We ran PBEsol on CdSiBi₂ in No. 122 (remark: without LO-TO splitting) and found that its highest Γ-point phonon frequency is 296 1/cm. We ran optPBE-vdW on SnLa₂MgO₆ in No. 148 (remark: without LO-TO splitting) and found that its highest Γ-point phonon frequency is 642 1/cm. When SnLa2MgO6 (P21/c) is measured, the highest zone-centre phonon is 668.6 cm⁻¹ (powder, Raman). We ran r2SCAN on chalcopyrite-type NaPN₂ (remark: without LO-TO splitting) and found that its highest Γ-point phonon frequency is 1110 1/cm. When AgAlTe2 in I-42d (at 2 GPa) is calculated with PBEsol (remark: without LO-TO splitting), the highest Γ-point phonon frequency is 326 1/cm. We ran SOGGA on Ir₂FeZn in No. 225 (remark: without LO-TO splitting) and found that its highest Γ-point phonon frequency is 235 1/cm. We ran MACE-MPA-0 (machine-learned potential) on In₃SbSe₂ in No. 139 (remark: without LO-TO splitting) and found that its highest Γ-point phonon frequency is 128 1/cm. We ran r2SCAN on Sn₂Ag₂CaBa in No. 44 (remark: without LO-TO splitting) and found that its highest Γ-point phonon frequency is 160 1/cm. When RbCs₃Se₂ in No. 115 is calculated with r2SCAN (remark: without LO-TO splitting), the highest Γ-point phonon frequency is 106 1/cm. We ran PBEsol on AuCuPd₂V₆ in No. 38 (remark: without LO-TO splitting) and found that its highest Γ-point phonon frequency is 319 1/cm. When TaPd2 in Immm is calculated with PBEsol (remark: without LO-TO splitting), the highest Γ-point phonon frequency is 209 1/cm. We ran MACE-MPA-0 (machine-learned potential) on A15 AuTa₃ ((001) plane strained biaxially by -1%) (remark: without LO-TO splitting) and found that its highest Γ-point phonon frequency is 93 1/cm. When WNbSSe₃ in No. 156 (+1.6% (0001) biaxial strain, out-of-plane dimension fixed) is calculated with rVV10 (remark: without LO-TO splitting), the highest Γ-point phonon frequency is 350 1/cm. We ran r2SCAN+U on Ce₂BaO₄ in No. 62 (remark: without LO-TO splitting) and found that its highest Γ-point phonon frequency is 537 1/cm. We ran LDA on Zn3SnTe4 in I-42m (remark: without LO-TO splitting) and found that its highest Γ-point phonon frequency is 194 1/cm. We ran PET-OMat-S (machine-learned potential) on CoHf₅ in No. 123 (remark: without LO-TO splitting) and found that its highest Γ-point phonon frequency is 155 1/cm. We ran r2SCAN on PtCa₂O₄ in No. 65 (remark: without LO-TO splitting) and found that its highest Γ-point phonon frequency is 542 1/cm.